Computed values

r²SCAN+rVV10 shifted to the HSE06 gap run on Cr2Se3 in R-3m finished: calculated onset above band gap = 0.86 eV, onset of direct absorption at 10 per μm = 1.84 eV, direct absorption at 589 nm = 28 per μm, efficiency of an ideal solar cell 0.5 μm thick by direct absorption = 6.6 %
r2SCAN run on Sc2NbFe9 in R-3m, rhombohedral finished: net magnetic moment = 1.50 μB/atom
r2SCAN run on Nb2Ru4Zn3 in P-3m1 finished: unscreened plasma energy of free electrons = 2.65 eV, least unscreened plasma energy over polarisations = 2.12 eV, lowest plasmon = 15.28 eV, sunlight absorbed by an opaque piece = 41 %, daylight through a 10 nm film = 11 %, width of hyperbolic range = 0.00 eV
r²SCAN with HSE06 band edges run on wurtzite-stannite Cu2ZnSiSe4, V(Zn) center, Δμ at the growth limit of lowest defect ΔHf (remark: further charges may be stable) finished: formation energy with Fermi level in mid gap = 0.38 eV
r²SCAN+rVV10 run on Sr11AlSb9 in Iba2, orthorhombic finished: mean Bader basin volume (Sr) = 21.5 Å³, mean Bader basin volume (Al) = 14.0 Å³, mean Bader basin volume (Sb) = 51.1 Å³
r2SCAN run on ordered Sc0.75Ga0.25N in Cmmm, orthorhombic finished: calculated widest gap near the Fermi level = 0.905 eV, calculated gap between filled and empty levels = 0.905 eV
r2SCAN run on W2RuIr9 in P4/mmm, tetragonal finished: elastic constant (C11) = 597 GPa, elastic constant (C12) = 236 GPa, elastic constant (C13) = 230 GPa, elastic constant (C33) = 589 GPa, elastic constant (C44) = 266 GPa, elastic constant (C66) = 277 GPa
r2SCAN run on Ag2CdSiTe2Se2 in C2 finished: volume = 28.4 Å³/atom
HSE06 run on HfCo2P2 in I4/mmm, tetragonal (remark: doubtful: it includes the strain energy of another functional's geometry) finished: formation energy = -0.83 eV/atom
r2SCAN run on TaFeIrPt in Pmmm, orthorhombic (remark: metallic, and in good metals electrons carry most of the heat) finished: bulk over shear modulus = 1.85, longitudinal sound speed = 5.03 km/s, transverse sound speed = 2.82 km/s, mean sound speed = 3.14 km/s, Debye temperature = 383 K, minimum lattice thermal conductivity = 1.0 W/(m K)
r²SCAN+rVV10 run on ordered Mg0.0625Cd0.6875Zn0.25Se in I-42m, tetragonal finished: shear modulus = 17 GPa, Young's modulus = 47 GPa
r2SCAN run on (2-1-11)-oriented Ti11CrAl6N6 surface in P31m, trigonal finished: surface energy = 2.01 J/m2
PET-OMat-S (machine-learned potential) run on Al2B4AsP3Sb2 in Cm, monoclinic finished: bulk modulus = 98 GPa
r²SCAN+rVV10 run on Cs2Pd3Se4 in Fmmm, orthorhombic, at a temperature of 300 K finished: lattice thermal conductivity (a) = 2.7 W/(m K), lattice thermal conductivity (b) = 2.6 W/(m K), lattice thermal conductivity (c) = 0.53 W/(m K)
LDA run on (100)-oriented Mg2Ga2Al3 surface in C2/m, monoclinic, film thickness 9.4 Å finished: density of states within about 0.2 eV of the Fermi level = 0.283 states/eV per atom
SCAN0 run on NiPtO4 in P-3m1, trigonal, -3% strain along [0001], no Poisson relaxation finished: calculated smallest direct gap = 2.517 eV
HISS run on AlB2-type MgB2 finished: calculated band gap = 0.00 eV; vs measured: band gap 0 eV (a metal, no gap)
PET-OMat-S (machine-learned potential) run on HfTa3Nb4 in P4/mmm finished: lowest optical phonon at the zone centre (negative if imaginary) = 74.76 cm⁻¹
r²SCAN+rVV10 run on TlIn2Ga3I6 in C2/m, monoclinic finished: field gradient Vzz (Tl) = -2.23 ×10²¹ V/m², field gradient's asymmetry (Tl) = 0.09, field gradient Vzz (In) = -0.84 ×10²¹ V/m², field gradient's asymmetry (In) = 0.03, quadrupole coupling size (In) = 15.7 MHz, highest NQR line (In) = 2.61 MHz
HSE06 run on Sb2S3 in P-1, triclinic, Al(Sb) center (remark: further charges may be stable) finished: transition level above valence band (0/-1) = 1.56 eV, transition level below conduction band (0/-1) = 0.88 eV, transition level above valence band (-1/-2) = 2.42 eV, transition level below conduction band (-1/-2) = 0.02 eV
r²SCAN+U run on MnSbO4 in Cmmm, orthorhombic, at a temperature of 300 K finished: median free path (heat carriers) = 63 nm, median speed (heat carriers) = 4.3 km/s, median lifetime (heat carriers) = 15 ps
HSE06 run on BaCm(PO4)2 in C2/c, monoclinic finished: calculated least direct gap = 0.41 eV
r²SCAN with HSE06 band edges run on ZrP2O7 in Pnnm, orthorhombic, Mn(Zr) center (remark: further charges may be stable; The perfect crystal gains by a distortion that a defect or a carrier set off in another calculation, so it is probably unstable at 0 K, and these numbers are for the undistorted form) finished: unpaired electrons (charge 0) = 3, unpaired electrons (charge -1) = 4, unpaired electrons (charge -2) = 5
r2SCAN run on Zr4Cu3Ga in Pmm2 finished: electrons per atom (filled shells, Ga 4p) = 2.6, band centre from the Fermi level (filled shells, Ga 4p) = -2.40 eV